DFT results

O7STe2 [No. 31] by r2SCAN+rVV10 => mean atomic volume 13.7 Å3/atom; vs experimental value: volume 14.33 Å³/atom (diffraction)